Calculated properties

Formula  Space group  Case  expt.  Method  Remark  Result
Rb2MnTe2  Ibam  -  -  r2SCAN+rVV10  -  C11 29.5 GPa; C12 13.8 GPa; C13 12.4 GPa; C22 36.6 GPa; C23 7.0 GPa; C33 42.7 GPa
Na4Ge2Se5  P-1, #2  -  -  r2SCAN+rVV10  -  C11 47.9 GPa; C12 14.9 GPa; C13 13.9 GPa; C22 51.7 GPa; C23 16.4 GPa; C33 56.4 GPa
CrSb(10-10)/FeCo(110) stack  -  -  -  r2SCAN+rVV10  -  work of separation 2.73 J/m²; shortest film–substrate distance 2.51 Å; work function of CrSb minus that of FeCo 0.06 eV
2H-GaCuO2  -  -  GaCuO2 (R-3m): volume = 11.32 Å³/atom (diffraction)  DFT (PBEsol)  -  average volume per atom 10.9 Å³/atom
CuYBaSeS2  Cmcm, #63  free holes  -  HSE06 with spin–orbit coupling  -  S (900 K, doping 1e+18 cm⁻³) 676 μV K⁻¹; S (900 K, doping 1e+19 cm⁻³) 478 μV K⁻¹; S (900 K, doping 1e+20 cm⁻³) 288 μV K⁻¹; S (900 K, doping 1e+21 cm⁻³) 122 μV K⁻¹
TiS2  R-3m, #166  tantalum atom occupying a titanium lattice site, in the growth that favours it most  -  r2SCAN+rVV10 with HSE06 band edges  -  charge-state +1 formation energy (EF at the VB maximum) -0.21 eV; charge-state 0 formation energy (EF at the VB maximum) 0.44 eV
ZnSe/ZnS on Zn0.4375Mg0.5625S(001)  -  -  -  HSE06 with spin–orbit coupling  -  conduction band step from ZnSe to ZnS 0.186 eV; valence band step from ZnS to ZnSe 0.638 eV; calculated Eg(ZnSe) 2.33 eV; calculated Eg(ZnS) 3.16 eV
AlGa6Mg  P4/mmm, #123  -  -  r2SCAN meta-GGA  -  NN Ga–Al separation 2.87 Å; shortest Ga–Ga distance 2.87 Å; NN Mg–Ga separation 2.93 Å
HfGeSe  P4/nmm, #129  -  -  r2SCAN with spin–orbit coupling  The undoped crystal's own electrons and holes change the coefficient by 10 μV/K or more up to 10²⁰ per cm³ at 300 K, up to 10²¹ at 600 K and up to 10²¹ at 900 K, and the second set's often at heavier doping and lower temperature too. Those values hang on the overlap, and on giving electrons and holes the same relaxation time. r2SCAN can close a real gap. HSE06 gives these bands no gap  intrinsic charge-carrier density (ni, 300 K) 1.6e+20 per cm³; intrinsic charge-carrier density (ni, 600 K) 2.7e+20 per cm³; intrinsic charge-carrier density (ni, 900 K) 4.1e+20 per cm³
KSbO2  C2/c, #15  -  -  PET-MAD-S 1.6 (machine-learned potential)  -  lattice thermal conductivity at 300 K, averaged over x, y and z 1.863 W m-1 K-1; isotopically pure lattice thermal conductivity κ_pure at 300 K, averaged over x, y and z 1.867 W m-1 K-1
InBiTe2  R3m, #160  tin atom occupying an indium lattice site, in the growth that favours it most  -  r2SCAN+rVV10 with HSE06 band edges  The perfect crystal gains by a distortion that a defect or a carrier set off in another calculation, so it is probably unstable at 0 K, and these numbers are for the undistorted form  charge-state +1 formation energy (EF at the VB maximum) 0.26 eV; charge-state 0 formation energy (EF at the VB maximum) 0.22 eV; charge-state -1 formation energy (EF at the VB maximum) 0.22 eV
V2MnO6  C2/m, #12  -  -  r2SCAN+U  -  principal EFG component Vzz at the Mn site 5.09 ×10²¹ V/m²; (Vxx − Vyy)/Vzz at the Mn site 0.99; magnitude of CQ(Mn) 40.6 MHz; position of the highest-frequency peak in the manganese NQR spectrum 10.8 MHz; principal EFG component Vzz at the V site -1.61 ×10²¹ V/m²; (Vxx − Vyy)/Vzz at the V site 0.04